Calculated properties

Within r2SCAN shifted to the HSE06 gap, t-ZrO<sub>2</sub> is found to have a lowest photon energy with direct absorption coefficient α<sub>dir</sub> ≥ 1 μm⁻¹ of 5.80 eV, a calculated excess of the optical onset over the energy gap of 0.09 eV, a lowest photon energy with direct absorption coefficient α<sub>dir</sub> ≥ 10 μm⁻¹ of 6.02 eV, a direct optical absorption coefficient α at λ = 589 nm of 0.00 per μm and a photovoltaic efficiency limit of a 0.5 μm film from direct optical transitions of 0.0 %.
tetragonal intermetallic FeCoGa (space group I4mm) was studied in DFT (r2SCAN), where its bulk elastic modulus equals 158 GPa.
Within DFT (r2SCAN), the (10-14) surface of rhombohedral ScWN<sub>3</sub> (scandium tungsten nitride) (space group R3c) is found to have a surface energy γ of 1.5 J m-2.
Within rVV10, tetragonal TlInSe<sub>2</sub> (space group I4/mcm) is found to have a C<sub>33</sub> of 72.4 GPa, a C<sub>44</sub> of 11.6 GPa and a C<sub>66</sub> of 11.1 GPa. When it is measured, the C33 is 83.54 GPa (single crystal, ultrasonic pulse-echo overlap), the C44 is 11.88 GPa (single crystal, ultrasonic pulse-echo overlap) and the C66 is 11.24 GPa (single crystal, ultrasonic pulse-echo overlap).
HgGaAlGeAs4 (space group Pc) was studied in DFT (r2SCAN), where its net magnetic moment μ equals 0.0 Bohr magnetons per atom.
cubic KMnF<sub>3</sub>(110) with an orthorhombic BiInO<sub>3</sub>(010) overlayer was studied in r2SCAN+rVV10, where its interface separation energy equals 1.58 J m-2, its shortest film–substrate distance equals 2.04 Å and its interface dipole Δ equals -0.29 eV.
monoclinic LiPuBr<sub>5</sub> (lithium plutonium bromide) (space group C2/c) was studied in hybrid DFT (HSE06), where its calculated electronic band gap equals 1.9 eV.
Ba3Sr2Mg2 (space group R-3m) was studied in DFT (r2SCAN), where its cell volume per atom equals 47 Å^3/atom.